| formula | symmetry | case | expt. | functional | remark | result |
|---|---|---|---|---|---|---|
| rock salt zinc oxide | - | - | ZnO (P63mc): longitudinal speed of sound = 6.33 km/s; ZnO (wurtzite, P63mc): Poisson's ratio = 0.35 (Voigt average from measured single-crystal stiffnesses), Debye temperature = 416 K (calorimetric, low-temperature limit); ZnO (zincite, P63mc): transverse speed of sound = 2.803 km/s (polycrystal, 298 K, 99% dense, ultrasonic interferometry) | PET-OMAD-S (machine-learned potential) | - | Poisson's ratio from the Hill-averaged bulk and shear moduli 0.318; longitudinal sound velocity vl (polycrystalline) 6.195 km s⁻¹; shear sound speed (polycrystalline) 3.202 km s⁻¹; Debye temperature from elastic constants 500.2 K |
| H-Si-Si(O)(O)-NH₂ dimer configuration | - | - | - | VASP (PBE, initial state) | - | oxygen 1s binding-energy shift ΔEB -0.05 eV; shift in 2p binding energy of the Si atom on the left -0.04 eV; Si 2p chemical shift for the right-hand atom 1.37 eV |
| PtLa | Pm3̄m, cubic | - | PtLa (Cmcm): formation enthalpy = -199 kJ/mol (298 K, high temperature calorimetry) | r2SCAN | - | E_form -1.14 eV per atom |
| Tl₂Ge₂Te₃ | C2, monoclinic | - | - | r2SCAN | - | clamped-ion dielectric permittivity ε(∞) 23.62 |
| Nb2S5 | Pbam | - | - | rSCAN | doubtful | mh* (harmonic average over directions) 0.596 m_e |
| B₂AsSb | P4̄m2, tetragonal | - | - | PET-OMat-S (machine-learned potential) | - | Tr(κL)/3 at 300 K 252.8 W/(m·K); lattice thermal conductivity perpendicular to the c axis at 300 K 289.2 W/(m·K); κph ∥ c at 300 K 179.9 W/(m·K); average κL at 300 K (isotopically pure) 322.8 W/(m·K) |
| W₃ReS₆Se₂ | P3m1, trigonal | - | - | HSE06 | - | largest on-site spin moment 0.649 μ_B |
| ordered FeHg₀.₅Cd₀.₅ | Fm3̄m, cubic | - | - | PBE | not the ground state | lowest zone-centre optic mode frequency (negative when imaginary) 101.1 cm-1 |
| NO₃Cl (chlorine nitrate) | P2₁, monoclinic | - | - | vdW-DF3-opt2 | - | crystal density 2.02 g cm⁻³ |
| CeRbSe₂ | R3̄m, rhombohedral | - | - | r2SCAN+rVV10 | - | magnetization M 0.00 μB per atom |
| C54 titanium disilicide | Fddd, orthorhombic | ε_[010] = -1.5%, uniaxial | unstrained TiSi2 (Fddd): volume = 14.14 Å³/atom (diffraction) | PET-OMat-S (machine-learned potential) | - | mean atomic volume 14.0 Å3/atom |
| HgSrNa₂Sb₂ | Pmc2₁, orthorhombic | - | - | r2SCAN+rVV10 | - | magnetization M 0.00 μB per atom |
| NbTiC₂ | R3̄m, rhombohedral | (101̄0) face, thickness t = 4.5 Å | - | PBE | - | electronic density of states near the Fermi level (within about 0.2 eV) 0.714 states/eV per atom |
| CrB-type vanadium monoboride | - | - | volume = 9.43 Å³/atom (diffraction) | LDA | - | mean atomic volume 8.7 Å3/atom |
| TaP (tantalum phosphide) | P6₃/mmc, hexagonal | lattice parameters set to VP values | unstrained TaP (I41md): band gap = 0 eV (metallic, no gap) | PBE | - | calculated band gap Eg 0.00 eV |
| Ga₂IrY | Cmcm, orthorhombic | - | - | r2SCAN | - | E_form -0.83 eV per atom |
| RhLiSiO₄ | Imma, orthorhombic | element: Li, temperature: 1200, vacancies: 2 | - | PET-MAD, by classical dynamics | - | log σ_ion (or upper bound) for Li from uMLIP MD at T = 1200 K and 2% Li-site vacancy concentration -0.99 S/cm; Li diffusion activation energy Ea (2% of Li sites vacant, MD with a universal MLIP) 0.59 eV |
| Rb₃I₂ | R3̄m, rhombohedral | - | - | rev-vdW-DF2 | - | crystal density 2.92 g cm⁻³; energy relative to competing phases 41 meV atom⁻¹; electronic DOS g(EF) 0.22 per eV per atom |
| spinel lithium molybdate | - | - | - | DD-r2SCANH with spin-orbit coupling | - | excess of the smallest direct bandgap over the fundamental bandgap at the DD-r2SCANH level 0.05 eV |
| Cu₂Ge₂O₇ | C2/m, monoclinic | - | - | r2SCAN | - | max. atomic moment 0.94 μ_B; Js 0.00 T |
| Al₂Zn₂Ba | I4/mmm, tetragonal | - | - | r2SCAN | - | flat-surface solar absorptance 40 %; plasmonic FOM (−Re ε/Im ε) at 633 nm 0.05; R at 633 nm 55 %; visible light transmission (VLT) at 10 nm film thickness 21 %; reflectance contrast between polarisations at 633 nm 6 points |
| PdNiRa₂H₆ | I4mm, tetragonal | - | - | r2SCAN | - | magnetization M 0.00 μB per atom |
| CrMg₃S₄ | Pm3̄m, cubic | - | - | r2SCAN | - | calculated band gap Eg 0.00 eV |
| CaIn₂O₄ (calcium indate) | Cm, monoclinic | - | - | r2SCAN | - | electron density-of-states effective mass 0.267 m_e; electron effective mass in the lightest direction 0.256 m_e; heaviest principal electron mass 0.294 m_e; splitting between the lowest and next conduction bands at the conduction band minimum 4.36 eV; hole density-of-states effective mass 8.455 m_e; smallest principal effective mass of holes 1.972 m_e |